Computed values

1. triclinic Ba₃SrCu₂Se₄ (space group P1̄, triclinic): r²SCAN mean atomic volume 30.5 Å3/atom
2. Im-3m V(110) on Immm CsS(101): r²SCAN+rVV10 (remark: this method failed a lab check: work of separation) work of separation per unit area 2.67 J/m²
3. NaCrSi2O6 (space group C2/c): r²SCANh calculated minimum direct band gap 4.45 eV
4. monoclinic Rb₂Rh(CO₃)₂ (space group C2/m, monoclinic): r²SCAN shifted to the HSE06 gap RI (long-wavelength limit) 1.70, electronic contribution to the dielectric constant 2.89, index of refraction at 589 nm 1.75, Δn(λ → ∞) 0.229, Δn(589 nm) 0.310, direct absorption onset at α = 1 μm⁻¹ 2.51 eV
5. monoclinic CuPdTe₂ (space group C2/m, monoclinic): r²SCAN volume-normalized absorption cross section of a small nanosphere in water (400–700 nm) 29 μm²/μm³, volume-normalized absorption cross section of a small nanosphere in water (700–1350 nm) 5.4 μm²/μm³
6. W3Si4 (space group I4/mmm), (112) surface: r²SCAN workfunction 4.24 eV
7. orthorhombic CaBC₅ (space group Amm2, orthorhombic): PBEsol magnetization M 0.00 Bohr magnetons per atom
8. NaBO2 (space group R-3c): PET-MAD (a learned potential that was trained on r²SCAN), at its own relaxed structure and not DFT's mean atomic volume 10.7 Å3/atom; vs lab value: volume 11.08 Å³/atom (diffraction)
9. β-beryllium oxide, [100] axis strained uniaxially by +3%: PBEsol lowest optical-branch frequency at the BZ center (negative for an imaginary mode) 189.5 1/cm, mean high-frequency relative permittivity 3.054, n_avg (long-wavelength limit, mean over directions) 1.748; vs lab value: unstrained BeO (P63mc): electronic permittivity 3 (optical dielectric constant); unstrained BeO (hexagonal, P63mc): refractive index 1.72 (at 589 nm)
10. Be(0001)/HfN(100) junction: r²SCAN+rVV10 work of separation per unit area 2.56 J/m², shortest distance across the interface 1.83 Å, contact potential difference Φ(Be) − Φ(HfN) 3.22 eV
11. orthorhombic LiCoPaO₄ (space group Imma, orthorhombic): r²SCAN+U average electron effective mass 11.00 mₑ
12. monoclinic SiSe₂ (silicon diselenide) (space group P2₁/c, monoclinic), Se self-interstitial (Seᵢ): HSE06 (2+/+) double donor level above the valence band 0.00 eV, (2+/+) double donor level below the conduction band 3.08 eV, (+/0) donor level above the valence band 0.22 eV, (+/0) donor level below the conduction band 2.86 eV, (0/−) acceptor level above the valence band 2.86 eV, (0/−) acceptor level below the conduction band 0.22 eV
13. monoclinic K₃Na₂RhF₉ (space group C2/m, monoclinic): r²SCAN shifted to the HSE06 gap RI (long-wavelength limit) 1.53, electronic contribution to the dielectric constant 2.34, index of refraction at 589 nm 1.55, Δn(λ → ∞) 0.086, Δn(589 nm) 0.146, direct absorption onset at α = 1 μm⁻¹ 1.69 eV
14. monoclinic NaCaPr₆Ni₁₆In₁₆ (space group C2/m, monoclinic): PBEsol (remark: 4f moments left out) magnetization M 0.00 Bohr magnetons per atom
15. monoclinic MgCr₂Ge₄O₁₂ (space group C2, monoclinic): r²SCAN+U shifted to the HSE06 gap refractive index n_c at 589 nm 1.84, n (E ∥ b, λ = 589 nm) 1.85, refractive index along a* (λ = 589 nm) 1.86
16. Ce4AmN5 (space group I4/mmm): r²SCAN Fermi-level DOS including spin-orbit effects 0.89 per eV per atom
17. Mg2AgAl3 (space group P63/mmc): r²SCAN shear elastic modulus 33.3 GPa, elastic modulus (E) 87.1 GPa, Poisson's ratio (μ) 0.31, mass per unit volume 3.64 g/cc, bulk modulus 75.2 GPa, universal anisotropy 0.24
18. rhombohedral BaSrPb₂Br₂ (space group R3m, rhombohedral), superlattice with a 1 + 1 repeat: r²SCAN formation energy from the elements -1.54 eV per atom
19. tetragonal sodium gadolinium tungstate (space group I4̄, tetragonal): r²SCAN elastic modulus c16 19.6 GPa
20. ZnIr2S4 (space group Fd-3m), (111) surface, ending in half a plane of Ir over Zn, from the bulk band edges: HSE06 surface electron affinity 3.05 eV
21. rhombohedral Fe₆Pd₁₂Au (space group R3̄, rhombohedral): r²SCAN unscreened plasma frequency 5.02 eV, root-mean-square Fermi velocity 4.80 ×10⁵ m/s, ρλ 13.9 ×10⁻¹⁶ Ω m², min. plasma freq. 4.94 eV, maximum plasma frequency 5.17 eV, best-axis ρλ 13.2 ×10⁻¹⁶ Ω m²
22. orthorhombic TiV₅W₆ (space group Immm, orthorhombic): r²SCAN reflectivity for light of wavelength 450 nm 54 %, reflectivity for light of wavelength 550 nm 56 %, reflectivity for light of wavelength 633 nm 56 %, reflectivity for light of wavelength 650 nm 56 %
23. hexagonal MoN (molybdenum mononitride) (space group P6₃/mmc, hexagonal): r²SCAN intermediate principal plasma energy normalized to the largest 1, solar-weighted absorptance of a planar surface 32 %, visible light transmittance of a film 200 nm thick 0.00 %, −Re(ε)/Im(ε) at a wavelength of 555 nm 0.73, optical reflectivity at a wavelength of 555 nm 62 %, polarised reflectance contrast ΔR at 555 nm 17 points
24. La2Pd4ZnAl3 (space group P-4m2): r²SCAN (remark: metallic, and in good metals electrons carry most of the heat) ratio of bulk modulus to shear modulus 10.0, speed of longitudinal sound waves 4.00 km/s, speed of sound (transverse waves) 1.19 km/s, mean sound velocity v_m 1.35 km/s, Debye temperature θ_D 149 K, κ_L,min 0.49 W/m-K
25. trigonal MgScSe₂ (space group P3̄m1, trigonal): r²SCAN mean Bader charge on magnesium atoms 1.69 e, mean Bader charge on scandium atoms 1.58 e, mean Bader charge on selenium atoms -1.63 e
26. orthorhombic Pd₅Zn₂As (space group Pbam, orthorhombic): r²SCAN bare Drude plasma energy 3.40 eV, smallest principal Drude plasma energy ħω_p 2.76 eV, −Re(ε)/Im(ε) at a wavelength of 633 nm 0.28, solar absorptance at zero transmittance 39 %, visible light transmittance of a 10 nm film 24 %, spectral width of the hyperbolic regime 0.00 eV
27. rhombohedral ordered Mg₀.₈Cd₀.₂Se (space group R3m, rhombohedral): r²SCAN ion-clamped dielectric constant (r²SCAN) 4.61
28. Sr2B5O9(OH) (space group P21/c): HSE06 calculated band-gap energy 6.60 eV
29. tetragonal LaYCuZn (space group P4mm, tetragonal): MACE-MPA-0 (machine-learned potential) stiffness matrix element C44 29.20 GPa, Poisson's ratio (Hill) 0.295, longitudinal acoustic velocity (polycrystalline average) 3.769 km/s, S-wave velocity of the polycrystalline material 2.032 km/s, Debye characteristic temperature from elastic data 234.9 K
30. monoclinic FePt₄ (space group C2, monoclinic): r²SCAN shear elastic modulus 72.7 GPa, elastic modulus (E) 199 GPa, Poisson's ratio (μ) 0.37, mass per unit volume 18.6 g/cc, bulk modulus 245 GPa, universal anisotropy 0.49
31. monoclinic Yb₂P₂O₇ (space group C2/m, monoclinic): r²SCAN distance to the convex hull 122 meV per atom, E_coh 5.68 eV per atom, mass per unit volume 5.89 g/cc, formation energy with SOC -2.866 eV per atom
32. tetragonal Sc₄Rh₈TlInAl₂ (space group I4/mmm, tetragonal): HSE06 formation energy from the elements -1.16 eV per atom